crystal & symmetry & observed & theory & result \\
\hline
WNi$_{6}$Al & P4/mmm, no. 123 & - & r2SCAN & G-modulus 94 GPa; modulus of elasticity 248 GPa \\
Ba8NSe3S3 & R-3m & - & r²SCAN+rVV10 & G-modulus 22.1 GPa; modulus of elasticity 56.0 GPa; Poisson's ratio 0.27; D$_{calc}$ 4.52 g cm⁻³; bulk modulus 40.1 GPa; elastic anisotropy index Aᵁ 0.75 \\
La$_{2}$Pd$_{2}$AsPO$_{2}$ & P4mm, no. 99 & - & r2SCAN & G-modulus 41.6 GPa; modulus of elasticity 109 GPa; Poisson's ratio 0.31; D$_{calc}$ 7.12 g cm⁻³; bulk modulus 91.4 GPa; elastic anisotropy index Aᵁ 0.50 \\
Ca$_{2}$NiIrZn & Imm2, no. 44 & - & r2SCAN & G-modulus 35.8 GPa; modulus of elasticity 93.4 GPa; Poisson's ratio 0.31; D$_{calc}$ 6.76 g cm⁻³; bulk modulus 78.7 GPa; elastic anisotropy index Aᵁ 0.41 \\
Mn2In2O7 & Fd-3m & bulk modulus = 240 GPa (powder, high-pressure X-ray diffraction) & r²SCAN+U & G-modulus 110 GPa; modulus of elasticity 282 GPa; Poisson's ratio 0.29; D$_{calc}$ 6.50 g cm⁻³; bulk modulus 219 GPa; elastic anisotropy index Aᵁ 0.08 \\
DyFeO$_{3}$ orthoferrite & - & density = 7.82 g/cm³ (perovskite, from unit-cell volume) & r²SCAN+U & G-modulus 91.9 GPa; modulus of elasticity 239 GPa; Poisson's ratio 0.30; D$_{calc}$ 7.87 g cm⁻³; bulk modulus 197 GPa; elastic anisotropy index Aᵁ 0.12 \\
SrMg$_{4}$Zn & Pmma, no. 51 & - & r2SCAN & G-modulus 18.0 GPa; modulus of elasticity 45.8 GPa; Poisson's ratio 0.27; D$_{calc}$ 2.71 g cm⁻³; bulk modulus 33.5 GPa; elastic anisotropy index Aᵁ 3.3 \\
Sc$_{3}$Mg$_{3}$IrGe$_{2}$ & P$\bar{6}$2m, no. 189 & - & r2SCAN & G-modulus 55.2 GPa; modulus of elasticity 137 GPa; Poisson's ratio 0.24; D$_{calc}$ 5.28 g cm⁻³; bulk modulus 87.0 GPa; elastic anisotropy index Aᵁ 0.26 \\
KSn$_{4}$Te$_{5}$ & C2/m, no. 12 & - & r²SCAN+rVV10 & G-modulus 16 GPa; modulus of elasticity 42 GPa \\
Hf$_{3}$Fe$_{2}$Ni & P4/mmm, no. 123 & - & r2SCAN & G-modulus 67.3 GPa; modulus of elasticity 176 GPa; Poisson's ratio 0.31; D$_{calc}$ 12.4 g cm⁻³; bulk modulus 154 GPa; elastic anisotropy index Aᵁ 0.21 \\
Sc4TaCo5 & P4/mmm & - & r2SCAN & G-modulus 71.1 GPa; modulus of elasticity 177 GPa; Poisson's ratio 0.25; D$_{calc}$ 7.09 g cm⁻³; bulk modulus 117 GPa; elastic anisotropy index Aᵁ 0.02 \\
Sc4NTe3 & Cmmm & - & r2SCAN & G-modulus 44.6 GPa; modulus of elasticity 112 GPa; Poisson's ratio 0.26; D$_{calc}$ 5.49 g cm⁻³; bulk modulus 76.4 GPa; elastic anisotropy index Aᵁ 0.61 \\
TlVO$_{2}$(SO$_{4}$)·3H$_{2}$O & P2$_{1}$, no. 4 & - & r2SCAN & G-modulus 18.2 GPa; modulus of elasticity 46.7 GPa; Poisson's ratio 0.29; D$_{calc}$ 3.74 g cm⁻³; bulk modulus 32.7 GPa; elastic anisotropy index Aᵁ 1.8 \\
TaIrSn & P4$_{2}$/mmc, no. 131 & - & r2SCAN & G-modulus 85 GPa; modulus of elasticity 223 GPa \\
SrHfWO$_{6}$ & P$\bar{3}$1c, no. 163 & - & r2SCAN & G-modulus 45.4 GPa; modulus of elasticity 118 GPa; Poisson's ratio 0.30; D$_{calc}$ 6.93 g cm⁻³; bulk modulus 85.7 GPa; elastic anisotropy index Aᵁ 1.4 \\
Sc$_{3}$Ti$_{4}$N$_{8}$ & R$\bar{3}$m, no. 166 & - & r2SCAN & G-modulus 177 GPa; modulus of elasticity 424 GPa \\
Cu$_{2}$MnSnTe$_{2}$S$_{2}$ & C2, no. 5 & - & r2SCAN & G-modulus 22.4 GPa; modulus of elasticity 59.5 GPa; Poisson's ratio 0.33; D$_{calc}$ 5.26 g cm⁻³; bulk modulus 58.4 GPa; elastic anisotropy index Aᵁ 0.83 \\
YZr$_{2}$Ni & P4mm, no. 99 & - & r2SCAN & G-modulus 36.9 GPa; modulus of elasticity 96.4 GPa; Poisson's ratio 0.31; D$_{calc}$ 6.29 g cm⁻³; bulk modulus 82.5 GPa; elastic anisotropy index Aᵁ 0.58 \\
AuGeSiP$_{3}$ & Cm, no. 8 & - & r2SCAN & G-modulus 44.2 GPa; modulus of elasticity 115 GPa; Poisson's ratio 0.30; D$_{calc}$ 5.45 g cm⁻³; bulk modulus 93.2 GPa; elastic anisotropy index Aᵁ 1.0 \\
SrMgAuGe$_{2}$ & I$\bar{4}$m2, no. 119 & - & r2SCAN & G-modulus 40.2 GPa; modulus of elasticity 100 GPa; Poisson's ratio 0.25; D$_{calc}$ 6.95 g cm⁻³; bulk modulus 66.1 GPa; elastic anisotropy index Aᵁ 0.14 \\
CaNi$_{2}$In & Pmma, no. 51 & - & r2SCAN & G-modulus 39.5 GPa; modulus of elasticity 101 GPa; Poisson's ratio 0.27; D$_{calc}$ 6.31 g cm⁻³; bulk modulus 73.3 GPa; elastic anisotropy index Aᵁ 1.4 \\
ZrCu4In & F-43m & - & r²SCAN+rVV10 & G-modulus 46 GPa; modulus of elasticity 124 GPa \\
Li$_{7}$Nb$_{8}$O$_{24}$ & P1, no. 1 & - & r2SCAN & G-modulus 65 GPa; modulus of elasticity 162 GPa \\
ZrCo & Pnma, no. 62 & ZrCo (Pm-3m): shear modulus = 49.2 GPa (polycrystal, 296 K, ultrasonic), Young's modulus = 132 GPa (polycrystal, 296 K, ultrasonic), Poisson's ratio = 0.338 (polycrystal, ultrasonic), density = 7.7 g/cm³, bulk modulus = 140 GPa (polycrystal, 296 K, ultrasonic) & r2SCAN & G-modulus 45.9 GPa; modulus of elasticity 122 GPa; Poisson's ratio 0.33; D$_{calc}$ 7.66 g cm⁻³; bulk modulus 118 GPa; elastic anisotropy index Aᵁ 0.62 \\
Zr$_{2}$VMo$_{3}$ & R$\bar{3}$m, no. 166 & - & r2SCAN & G-modulus 57.8 GPa; modulus of elasticity 157 GPa; Poisson's ratio 0.36; D$_{calc}$ 8.11 g cm⁻³; bulk modulus 185 GPa; elastic anisotropy index Aᵁ 0.08 \\
PtZn$_{7}$ & Fm$\bar{3}$m, no. 225 & - & r2SCAN & G-modulus 39.4 GPa; modulus of elasticity 107 GPa; Poisson's ratio 0.35; D$_{calc}$ 9.69 g cm⁻³; bulk modulus 122 GPa; elastic anisotropy index Aᵁ 0.77 \\
Ag$_{2}$CdO$_{4}$ & I4$_{1}$/a, no. 88 & - & r2SCAN & G-modulus 45.4 GPa; modulus of elasticity 121 GPa; Poisson's ratio 0.34; D$_{calc}$ 7.52 g cm⁻³; bulk modulus 123 GPa; elastic anisotropy index Aᵁ 0.39 \\
MgAl$_{2}$TeSe$_{3}$ & P2/m, no. 10 & - & r²SCAN+rVV10 & G-modulus 19 GPa; modulus of elasticity 47 GPa \\
Y$_{2}$Ir$_{3}$Ge$_{5}$ & Ibam, no. 72 & - & r2SCAN & G-modulus 57.0 GPa; modulus of elasticity 152 GPa; Poisson's ratio 0.33; D$_{calc}$ 10.3 g cm⁻³; bulk modulus 152 GPa; elastic anisotropy index Aᵁ 0.37 \\
LiTlBr$_{4}$ & I$\bar{4}$, no. 82 & - & r²SCAN+rVV10 & G-modulus 5.4 GPa; modulus of elasticity 14.0 GPa; Poisson's ratio 0.30; D$_{calc}$ 4.69 g cm⁻³; bulk modulus 11.6 GPa; elastic anisotropy index Aᵁ 1.7 \\
MoSBr & F-43m & - & r2SCAN & G-modulus 36.6 GPa; modulus of elasticity 90.8 GPa; Poisson's ratio 0.24; D$_{calc}$ 5.48 g cm⁻³; bulk modulus 58.4 GPa; elastic anisotropy index Aᵁ 0.25 \\
Al$_{5}$Se$_{8}$ & F$\bar{4}$3m, no. 216 & - & r2SCAN & G-modulus 14 GPa; modulus of elasticity 38 GPa \\